Calculated properties

Crystal, Space group, Case, Theory, Remark, Result, expt.
hexagonal VRhGa, P-62m, -, r²SCAN, -, maximum integrated spin magnetization within an atomic sphere 0.99 Bohr magnetons, -
trigonal CdInPuBr6, P-31c, -, r2SCAN+rVV10 shifted to the HSE06 gap, -, "calculated onset energy in excess of the band gap Eg 0.17 eV; direct-transition absorption onset at α = 10 × 10⁴ cm⁻¹ 4.59 eV; α_direct at λ = 589 nm 0.00 per μm; ideal solar cell efficiency η (thickness L = 0.5 μm, direct absorption) 6.3 %", -
orthorhombic Cr4GaAl, Cmmm, -, HSE, -, calculated bandgap 0.00 eV, -
Ir5GaAl4, P4/mmm, -, r²SCAN, -, density of states at the Fermi energy 0.21 per eV per atom, -
monoclinic Hf2VTe6, C2/m, -, r2SCAN+rVV10, -, modulus of the V atomic spin moment with SO coupling 1.86 Bohr magnetons, -
ScRhInAl4, P4/mmm, -, r²SCAN, -, Rh–Al nearest-neighbor distance 2.52 Å; In–Al nearest-neighbor distance 2.98 Å; Sc–Al nearest-neighbor distance 2.98 Å, -
triclinic Rb2ScInI4Br2, P-1, -, LDA, -, formation energy -1.66 eV/atom, -
monoclinic Mg2NbN3, C2/c, T = 600 K, r²SCAN, -, "median phonon group velocity (heat-carrying modes, minimum-κ direction) 3.0 km s⁻¹; median phonon lifetime (heat-carrying modes, minimum-κ direction) 7.9 ps", -
trigonal Ba2Rh3, P-3m1, -, r2SCAN+rVV10, -, Re εr at 633 nm wavelength -5.2; imaginary permittivity ε″ at 633 nm 12, -
rhombohedral Rb6SnF12, R-3, -, r²SCAN, -, average net Bader charge per Rb atom 0.91 e; average net Bader charge per Sn atom 2.82 e; average net Bader charge per F atom -0.69 e, -
rhombohedral MgCaSe2, R3m, -, GAM, without LO-TO splitting, top zone-centre optical mode 273 cm^-1, -
melt-quenched amorphous In0.14Sn0.08Se0.78, -, -, r2SCAN+rVV10, a learned potential made the glass, mean Born charge of In 2.99 e; mean Born charge of Se -0.86 e; mean Born charge of Sn 3.16 e, -
hexagonal WSe2(0001) on rhombohedral Ba3As2O8(0001), -, -, r2SCAN+rVV10, -, work of interfacial separation 0.323 J/m²; minimum atom–atom distance between film and substrate 3.59 Å; interface dipole Δ 0.315 eV, -
orthorhombic lanthanum gallate, Pnma, -, PBE0, -, calculated lowest direct bandgap 6.29 eV, band gap = 4.4 eV
orthorhombic scandium(III) telluride, Fddd, -, r2SCAN+SOC, "The undoped crystal's own electrons and holes change the coefficient by 10 μV/K or more up to 10¹⁹ per cm³ at 300 K, up to 10²⁰ at 600 K and up to 10²⁰ at 900 K, and the second set's often at heavier doping and lower temperature too. Those values, of which some even have their sign reversed, hang on the overlap, and on giving electrons and holes the same relaxation time. r2SCAN can close a real gap. HSE06 gives these bands a gap of 0.26 eV", intrinsic a-axis conductivity per unit relaxation time (σa/τ) at T = 300 K 2.6 ×10¹⁸ per Ω m s; intrinsic a-axis conductivity per unit relaxation time (σa/τ) at T = 600 K 5.8 ×10¹⁸ per Ω m s; intrinsic a-axis conductivity per unit relaxation time (σa/τ) at T = 900 K 9.7 ×10¹⁸ per Ω m s; intrinsic b-axis conductivity normalised by the relaxation time τ at 300 K 2.5 ×10¹⁸ per Ω m s; intrinsic b-axis conductivity normalised by the relaxation time τ at 600 K 5.6 ×10¹⁸ per Ω m s; intrinsic b-axis conductivity normalised by the relaxation time τ at 900 K 9.3 ×10¹⁸ per Ω m s, -
tetragonal La5IrS4, I4/mmm, -, r2SCAN+rVV10, -, average net Bader charge per La atom 1.58 e; average net Bader charge per Ir atom -1.78 e; average net Bader charge per S atom -1.53 e, -
triclinic KTl2TiBr6, P-1, -, r2SCAN+U+rVV10, -, K 3p orbital occupancy per atom 6.0; occupied K 3p band centre relative to the VBM -13.11 eV; Tl 6s orbital occupancy per atom 2.0; occupied Tl 6s band centre relative to the VBM -4.23 eV; Tl 6p orbital occupancy per atom 0.8; Ti 3d orbital occupancy per atom 2.4, -
tetragonal Zr3NiRu2, P4/mmm, -, r²SCAN, -, partial DOS of Zr 4d states at EF per eV and Zr atom 0.38; partial DOS of Ni 3d states at EF per eV and Ni atom 0.37; partial DOS of Ru 4d states at EF per eV and Ru atom 0.20, -
polar orthorhombic hafnium oxide, Pca21, Ta_Hf-Sc_Hf associate, PBE0, some electrons of Sc_Hf–Ta_Hf(-5) may be the host's own; Sc_Hf–Ta_Hf(-5) may not be converged; some electrons of Sc_Hf–Ta_Hf(-6) may be the host's own; Sc_Hf–Ta_Hf(-6) may not be converged, (5-/6-) defect level above the top of the valence band 6.28 eV, -
PrNiSi2, Cmcm, -, r²SCAN, "metallic, and in good metals electrons carry most of the heat", "Pugh's ratio B/G 1.65; vl 5.98 km s⁻¹; transverse sound velocity 3.46 km s⁻¹; mean sound velocity vm 3.84 km s⁻¹; θ_Debye 441 K; κph,min 1.1 W/mK", -
orthorhombic CoSn2Si2, Pmmn, -, r²SCAN, -, mass density 6.39 g/cc; ΔE vs. competing phases 122 meV atom⁻¹; atomisation energy per atom 4.24 eV/atom; electronic DOS g(EF) 0.41 per eV per atom, -
InGa2As3, C222, -, GGA-PBEsol, -, frequency of the lowest Γ-point optical mode (negative values denote imaginary frequencies) 55.31 cm^-1; mean phonon thermal conductivity κph at a temperature of 300 K 15.61 W/mK; lattice thermal conductivity (κxx + κyy + κzz)/3 at 300 K with one isotope per element 15.69 W/mK, -
hexagonal Ru3Rh3Pt, P63/m, -, r²SCAN, -, Ru–Pt nearest-neighbor distance 2.66 Å; Ru–Rh nearest-neighbor distance 2.67 Å, -
Sr5YTe6, C2/m, -, r2SCAN+rVV10, -, elastic stiffness constant C11 73.0 GPa; elastic stiffness constant C12 20.2 GPa; elastic stiffness constant C13 29.6 GPa; elastic stiffness constant C22 73.7 GPa; elastic stiffness constant C23 29.7 GPa; elastic stiffness constant C33 63.5 GPa, -
tetragonal MgHgZn2S4, P-4m2, -, PET-OMAD-S+D3(BJ) (machine-learned potential), -, Voigt–Reuss–Hill shear modulus 22.22 GPa; modulus of elasticity (Hill average) 60.39 GPa; elastic stiffness coefficient c11 109.0 GPa; elastic stiffness coefficient c12 40.77 GPa; elastic stiffness coefficient c13 62.63 GPa; elastic stiffness coefficient c33 90.74 GPa, -
Cs2PuF6, P-3m1, -, r2SCAN+U, -, Cs 5p orbital occupancy per atom 5.9; occupied Cs 5p band centre relative to the VBM -6.12 eV; Pu 6d orbital occupancy per atom 1.2; occupied Pu 6d band centre relative to the VBM -3.79 eV; Pu 5f orbital occupancy per atom 4.7; occupied Pu 5f band centre relative to the VBM -1.16 eV, -
monoclinic Fe2Pd5Au2, C2/m, -, r²SCAN, -, Fe magnetic moment 3.49 Bohr magnetons; Au magnetic moment 0.06 Bohr magnetons, -
monoclinic Ba4La2RuSbO12, C2/m, -, r²SCAN, -, average net Bader charge per Ba atom 1.58 e; average net Bader charge per La atom 2.09 e; average net Bader charge per Ru atom 2.14 e; average net Bader charge per Sb atom 3.03 e; average net Bader charge per O atom -1.31 e, -
6H-cesium cadmium chloride, -, -, r2SCAN+rVV10, -, mh* (ab plane) 1.5 mₑ; hole effective mass along the c axis 3.1 mₑ, -
ScInCr2O8, P-3m1, -, HSE06+BSE, -, ground-state direct-exciton binding energy 1.174 eV; first bright exciton energy EX 2.285 eV, -
monoclinic K2Sc2PuS6, C2/m, -, r2SCAN+rVV10 shifted to the HSE06 gap, -, "calculated onset energy in excess of the band gap Eg 0.22 eV; direct-transition absorption onset at α = 10 × 10⁴ cm⁻¹ 3.32 eV; α_direct at λ = 589 nm 0.00 per μm; ideal solar cell efficiency η (thickness L = 0.5 μm, direct absorption) 15.7 %", -
BGO (bismuth germanate), -, -, PBE0, -, elastic stiffness coefficient c33 109 GPa; elastic stiffness coefficient c44 43.4 GPa; elastic stiffness coefficient c66 43.4 GPa, "C44 = 43.6 GPa (single crystal, 298 K)"